compound  symmetry  method  remark  volume per atom [Å³/atom]  observed
orthorhombic bismuth selenide iodide  Pnma  B3LYP  it relaxed far from the starting structure  46.5  volume = 32.34 Å³/atom (293 K, diffraction)
NaScTe2  R-3m  r²SCAN+rVV10  -  28.4  -